Computed values

When CsRbLiBi (No. 11) is calculated with PBEsol, the Debye temperature from elastic constants is 111.6 K.
When C12O12Ru4S4 (No. 217) (3 GPa) is calculated with TASK (remark: doubtful), the reciprocal of the direction-averaged inverse hole effective mass is 4.546 m_0.
We ran r2SCAN+rVV10 with HSE06 band edges on B1 MgO(100) grown on tetragonal SnO2(110) and found that its VBO (MgO relative to SnO2) is 0.921 eV and its CBO (MgO relative to SnO2) is 4.76 eV.
We ran PET-OMat-S (machine-learned potential) on Hf2Ni2GaBi (No. 122) and found that its formation energy from the elements is -0.47 eV/atom.
We ran HSE06 on Sr4SnS5 (I4/mmm) and found that its theoretical minimum direct band gap is 1.211 eV.
When O on Te's site in Ga2Te5 (I4/m) (site 8h at 0.19 0.33 0, in the growth that favours it most) is calculated with r2SCAN+rVV10 with HSE06 band edges, the defect formation energy of the 0 charge state for EF at the valence band edge is 1.67 eV.
When MoNiGe (Pnma) is calculated with r2SCAN, the N_4d(EF) of Mo in states/(eV·Mo atom) is 0.88, the N_3d(EF) of Ni in states/(eV·Ni atom) is 0.39, the N_4s(EF) of Ge in states/(eV·Ge atom) is 0.012 and the N_4p(EF) of Ge in states/(eV·Ge atom) is 0.080.
When Na5ErMo4O16 (I41/a) is calculated with r2SCAN, the density is 4.22 g/cm³ and the E_hull (compound itself excluded from the hull) is -4 meV per atom.
We ran r2SCAN on Y2ZnS (No. 63) and found that its DOS at the Fermi level is 0.58 per eV per atom.
We ran r2SCAN+rVV10 shifted to the HSE06 gap on Sr2SnSbAs (No. 11) and found that its n(0) is 3.19, its high-frequency dielectric constant is 10.1, its refractive index at 589 nm is 4.20, its Δn (long-wavelength limit) is 0.466, its optical anisotropy Δn (589 nm) is 1.298 and its direct absorption edge (α = 1 μm⁻¹) is 1.20 eV.
When C6H8CaO7 (No. 12) is calculated with r2SCAN+rVV10 (remark: elastically unstable), the elastic stiffness constant C46 is 4.6 GPa.
When ordered Ga0.75Al1.25O3 (No. 146) (temperature: 300) is calculated with r2SCAN, the largest eigenvalue of κ_lat (r2SCAN, phonon BTE, T = 300 K) is 17.84 W/m-K, the r2SCAN-BTE orientationally averaged lattice thermal conductivity at 300 K in the isotopically pure limit is 15.63 W/m-K, the fractional four-phonon contribution to the inverse lifetime of heat-carrying phonons at 300 K from Boltzmann transport theory at the r2SCAN level is 2.8 %, the Λ at κ_cum/κL = 0.5 (r2SCAN phonon BTE, 300 K) is 102.7 nm, the aa component of the lattice thermal conductivity tensor at 300 K (BTE with r2SCAN force constants) is 14.39 W/m-K and the BTE-calculated b-direction phonon thermal conductivity κph at 300 K in r2SCAN is 14.39 W/m-K.
When ordered SrAg2In0.5Ga1.5 (No. 115) is calculated with r2SCAN, the maximum ρλ over the transport axes is 40.7 ×10⁻¹⁶ Ω m².
We ran r2SCAN+rVV10 with HSE06 band edges on As on Te's site in α-As2Te3 (C2/m) (site 4i at 0.28 0 0.34, in the growth that favours it most) and found that its defect formation energy of the +1 charge state for EF at the valence band edge is 0.92 eV, its defect formation energy of the 0 charge state for EF at the valence band edge is 0.79 eV and its defect formation energy of the -1 charge state for EF at the valence band edge is 0.79 eV.
When p-type transport in YPSe4 (No. 2) is calculated with HSE06+SOC, the maximum power factor divided by relaxation time at 300 K is 13 ×10¹⁰ W/(m K² s), the maximum power factor divided by relaxation time at 600 K is 20 ×10¹⁰ W/(m K² s) and the maximum power factor divided by relaxation time at 900 K is 25 ×10¹⁰ W/(m K² s).
We ran r2SCAN on Sc3Pt4Sn4 (No. 71) and found that its formation energy from the elements is -0.79 eV/atom.
When strontium-site sodium in Sr2PtNiO6 (No. 148) (substitution level 1/6) is calculated with PBEsol+DMFT, the long-time d-shell moment in the paramagnet (maximum over sites) is 0.214 Bohr magnetons and the largest equal-time local magnetic moment of any d shell is 1.270 Bohr magnetons.
When Ca6Pd2Ag (Immm) is calculated with r2SCAN, the DOS at the Fermi level is 0.56 per eV per atom.
When Ta3SCl7 (No. 8) is calculated with r2SCAN+rVV10, the hole DOS effective mass is 14 m_0, the 300 K effective density of valence-band states NV is 1.4e+21 cm^-3 and the energy separation between the two highest valence bands is 0.04 eV.
We ran r2SCAN+rVV10 on TaMnO2F4 (P4/mmm) (1 + 1 superlattice) (remark: doubtful: it includes the strain energy of another functional's geometry) and found that its formation energy from the elements is -2.85 eV/atom.
We ran r2SCAN on Cu6AgGa (No. 187) and found that its maximum ρλ over the transport axes is 11.8 ×10⁻¹⁶ Ω m².
When Sb2Se3 (No. 64) is calculated with SCAN, the density is 5.64 g/cm³. In the lab, Sb2Se3 (Pnma) shows a density of 5.81 g/cm³ (300 K).
We ran r2SCAN+rVV10 on cubic TiN(100) on top of cubic PrN(100) and found that its shortest interatomic distance across the interface is 1.86 angstrom and its interface dipole potential step ΔV is 0.0829 eV.
When C6H2ClN3O6 (No. 14) is calculated with r2SCAN+rVV10, the atomic volume is 11.8 Å^3/atom. Experimentally, it has a volume of 12.88 Å³/atom (diffraction).
When VNi4Al (No. 12) is calculated with r2SCAN, the bulk modulus K is 210 GPa.
When Y3RhGa3Sn2 (P-62m) is calculated with r2SCAN+SOC (remark: doubtful: it includes the strain energy of another functional's geometry), the formation energy from the elements is -0.80 eV/atom.
When Ti8In2C3N3 (No. 164) is calculated with r2SCAN, the DOS at the Fermi level is 0.35 per eV per atom.
When MnRh4Zn3 (No. 47) is calculated with r2SCAN, the bulk modulus K is 191 GPa.
We ran r2SCAN+rVV10 on C14H8S4 (P2/c) and found that its mean Bader charge on carbon atoms is -0.09 e, its mean Bader charge on hydrogen atoms is 0.06 e and its mean Bader charge on sulfur atoms is 0.18 e.
We ran HSE06 on Na2Sr3I8 (No. 12) and found that its theoretical minimum vertical gap between the valence and conduction bands is 4.80 eV.
We ran r2SCAN on Ba3B2N4 (No. 19) and found that its largest component of the Pockels tensor is 0.83 pm/V, its (n³r)_max is 6.72 pm/V and its maximum electro-optic figure of merit n³r/ε (ε along the field) is 0.43 pm/V.
We ran r2SCAN on Sr2CuSbS5 (No. 36) and found that its magnitude of the Sb quadrupole coupling constant is 116 MHz and its max. NQR freq. (Sb) is 34.5 MHz.